| crystal | symmetry | system | functional | remark | result | measured |
|---|---|---|---|---|---|---|
| Ag₂NiO₂ | C2/m | (110) surface plane, outermost layer O, subsurface Ag | r2SCAN meta-GGA | - | E_surf 0.94 J/m^2 | - |
| BaSrMgSi₂O₇ | P2₁ | - | r2SCAN meta-GGA | - | shear modulus 45.6 GPa; Young's modulus 117 GPa; Poisson coefficient 0.29; density 3.98 g/cm3; inverse volume compressibility 91.7 GPa; universal anisotropy index (5G_V/GR + KV/KR − 6) 0.07 | - |
| ZnV₂O₂F₈ | P1̄ | conduction electrons | r2SCAN + spin-orbit coupling | The electrons are so heavy that they may hop rather than move in bands, which the calculation assumes | Seebeck coefficient α for a doping density of 1e+18/cm³ at 300 K -816 uV/K; Seebeck coefficient α for a doping density of 1e+19/cm³ at 300 K -618 uV/K; Seebeck coefficient α for a doping density of 1e+20/cm³ at 300 K -420 uV/K; Seebeck coefficient α for a doping density of 1e+21/cm³ at 300 K -224 uV/K | - |
| 1L-PbI₂ in contact with osmium(0001) | - | - | r2SCAN+rVV10 | the sheet didn't stay whole | Wad (unrelaxed) 1.165 J/m^2; interlayer spacing at the contact 2.667 Å; WF of the contact 5.431 eV; vacuum level change (sheet-covered minus bare surface) -1.099 eV | - |
| Nb₄AuGeC₂ | P6̄m2 | - | r2SCAN meta-GGA | - | Nb–C nearest-neighbor distance 2.18 Å; Nb–Ge nearest-neighbor distance 2.73 Å; Nb–Au nearest-neighbor distance 2.90 Å | - |
| C₁₆H₁₁IO | P1 | at 1 GPa | DD-PBE0 | - | theoretical minimum direct band gap 3.645 eV | - |
| Ag₄Au₂In₃ | P1̄ | - | r2SCAN meta-GGA | - | ωp 7.01 eV; r.m.s. Fermi speed 11.7 ×10⁵ m/s; ρλ 12.2 ×10⁻¹⁶ Ω m²; lowest plasma frequency ωp 6.28 eV; ħω_p (max) 7.66 eV; resistivity scaling figure of merit ρλ for the best axis 10.6 ×10⁻¹⁶ Ω m² | - |
| UWB4 | Cmmm | +3% biaxial strain in the (001) plane | AM05+SOC | doubtful | total magnetic moment per atom 0.00 μ_B/atom | - |
| Al₆N₃As₂P | Cm | - | PET-MAD-S 1.6 (machine-learned potential) | - | Debye temperature derived from elastic moduli 587.1 K | - |
| AgCuAl2 | I4/mmm | - | r2SCAN meta-GGA | - | mean atomic volume 14.8 Å³ per atom | - |
| IrCu₃ | P6̄m2 | - | DFT (PBEsol) | doubtful | ⟨vF⟩ 4.992 10⁵ m/s | - |
| ZrBrCl₂ | Amm2 | - | r2SCAN+rVV10 | - | theoretical bandgap 0.35 eV | - |
| Li2Nb4O11 | C2/c | - | r2SCAN meta-GGA | - | zz component of the Li electric-field-gradient tensor in its principal axis system 0.055 ×10²¹ V/m²; EFG asymmetry (Li) 0.97; magnitude of e²qQ/h at the Li site 0.053 MHz; highest-frequency Li NQR line 0.031 MHz | - |
| monoclinic Lu₂WO₆(001)/tetragonal Cu₂HgGeS₄(110) | - | - | r2SCAN+rVV10 | - | minimum atom–atom distance between film and substrate 1.84 Å; interfacial dipole -0.70 eV | - |
| YbNi₂Sn | Fm3̄m | - | r2SCAN meta-GGA | - | mean atomic volume 16.3 Å³ per atom | volume 16.04 Å³/atom (diffraction) |
| Y₄NiS₃ | R3̄m | (011̄5) surface plane, no spin | DFT-LDA | - | work function 3.10 eV | - |